Computed values

We ran PBEsol on MoAg2 [Immm] and found that its wavenumber of the lowest-lying optical phonon at the Brillouin zone centre (negative if imaginary) is 90.40 cm-1.
When Be2Hf [P6_3/mmc] is calculated with linear response in PBEsol, the electron-phonon coupling constant λ is 0.23.
When Cs2CdI4 (P21/m) is measured, the volume is 48.66 Å³/atom (295 K, diffraction). When Cs2CdI4 [I-42m] is calculated with r2SCAN, the volume is 50.8 A^3/atom.
We ran r²SCAN linear response on GaPdLiF6 [P-31c] (transition: Néel) and found that its Curie-Weiss temperature from linear response is -32 K, its width of the magnon spectrum calculated by linear response is 8 meV and its spin-wave velocity (linear response) is 5.9 km/s.
We ran PBEsol on Li8Se3O [Pm-3m] and found that its GH is 8.33 GPa, its Hill-averaged Young's modulus is 23.40 GPa, its frequency of the highest optical mode at Γ in the computed cell is 540.1 cm-1 and its Poisson's ratio from the Hill-averaged bulk and shear moduli is 0.405.
We ran r2SCAN on Co2ZrYGe4 [Immm] and found that its E_f is -0.61 eV/atom.
We ran HSE06 on ZrTl2S3 [P2_1/m] and found that its theoretical bandgap is 1.41 eV.
We ran revPBE on W2TiZrN4 [I-4m2] and found that its electronic DOS in a window of about ±0.2 eV centered on the Fermi energy is 0.539 states/eV per atom.